Calculated properties

Formula & Symmetry & System & Theory & Remark & Result & lab value \\
\hline
tetragonal MoO$_{8}$SiY$_{2}$ & I-4 & - & r2SCAN & - & lowest zone-center optical phonon frequency (negative if imaginary) 91.41 cm-1; mean electronic dielectric constant ε$_{∞}$ 4.299; long-wavelength refractive index n$_{∞}$ averaged over polarisation directions 2.073; birefringence Δn (n$_{e}$ − n$_{o}$) -0.086 & - \\
tetragonal ordered Mg$_{0.2}$Zn$_{0.8}$O & I4/mmm & (100) biaxial strain, ε = -0.75% & GW (G0W0@r2SCAN) & - & calculated min. direct gap 4.283 eV & Mg0.2Zn0.8O (alloy, Fm-3m): smallest direct gap = 4.73 eV (film, abstract says band gap) \\
amorphous Si$_{x}$Ge$_{1-x}$O$_{2}$ (x = 0.8)/4H-SiC gate stack & - & - & r2SCAN with hybrid band edges & a learned potential made the glass & VBO (4H-SiC relative to Si$_{0.8}$Ge$_{0.2}$O$_{2}$) 3.463 eV & - \\
Ba3AgFe2O9 & P-3m1 & - & r2SCAN+U & - & minimum iron–oxygen bond distance d$_{min}$ 1.91 Å; minimum silver–oxygen bond distance d$_{min}$ 2.12 Å; minimum barium–oxygen bond distance d$_{min}$ 2.81 Å & - \\
NiPdAgIn & F-43m & - & r2SCAN & - & optical dielectric constant (real part, 633 nm) -8.8; imaginary part of the relative permittivity at 633 nm 18 & - \\
monoclinic CdGeO$_{5}$Pt & C2/c & Vac$_\text{Cd}$ center & DD-RSH-CAM & further charges may be stable & E(1-/2-) - E$_{VBM}$ 1.91 eV; E$_{CBM}$ - E(1-/2-) 1.50 eV & - \\
infinite-layer FeO$_{2}$Sr & - & - & r2SCAN+U & - & electron effective mass in the ab plane 0.64 mₑ; effective mass of electrons along the crystallographic c axis 0.20 mₑ & - \\
monoclinic La$_{4}$CoBi intermetallic & C2/c & - & r2SCAN & - & interband imaginary permittivity ε″ at 0.5 eV 53; interband imaginary permittivity ε″ at 0.75 eV 40; interband imaginary permittivity ε″ at 1 eV 34; interband imaginary permittivity ε″ at 1.25 eV 27; interband imaginary permittivity ε″ at 1.5 eV 21; interband imaginary permittivity ε″ at 2 eV 19 & - \\
trigonal GaO$_{3}$Si & P-31m & - & HSE06 & - & calculated lowest direct bandgap 5.52 eV & - \\
cubic ordered In$_{0.75}$Al$_{0.25}$As & P-43m & C$_\text{As}$ center, optimal growth conditions for forming the defect & r2SCAN+rVV10 with HSE06 band edges & - & defect formation energy at mid-gap 2.18 eV & - \\
cubic manganese nickel silicide (Mn$_{2}$NiSi) & F-43m & - & r2SCAN & - & optical reflectivity R at 450 nm 48 %; optical reflectivity R at 550 nm 45 %; optical reflectivity R at 633 nm 41 %; optical reflectivity R at 650 nm 41 % & - \\
BiScO3 & R3c & - & r2SCAN & - & Sc quadrupolar coupling constant C$_{Q}$ (absolute value) 12.3 MHz; position of the highest-frequency peak in the scandium NQR spectrum 2.63 MHz; O-site V$_{zz}$ 4.82 ×10²¹ V/m²; EFG asymmetry parameter η at the O site 0.21; O quadrupolar coupling constant C$_{Q}$ (absolute value) 2.99 MHz; position of the highest-frequency peak in the oxygen NQR spectrum 0.888 MHz & - \\
Hg(AsF6)F & P21/c & - & r2SCAN+rVV10 & - & splitting of the top two valence bands 0.00 eV & - \\
ScHf4N5 & I4/m & - & r2SCAN & - & interband imaginary permittivity ε″ at 3 eV 0.48; interband imaginary permittivity ε″ at 5 eV 2.8 & - \\
tetragonal barium lanthanum manganese oxide (BaLaMn$_{2}$O$_{6}$) & P4/mmm & (101)-oriented surface, half a layer of BaO termination above MnO$_{2}$ & r2SCAN & - & direction-averaged surface stress (tensile positive) 2.2 N/m & - \\
B in place of Si at the interface of Er3Si5(0001) on Si(111) & - & 1.3×10¹⁴ per cm² & HSE06 & another sort of site lies lower; an idealized interface; the same calculation in r2SCAN failed its lab check & barrier height for electrons (Φ$_{B}$,n) 0.77 eV; p-type Schottky barrier height 0.38 eV & - \\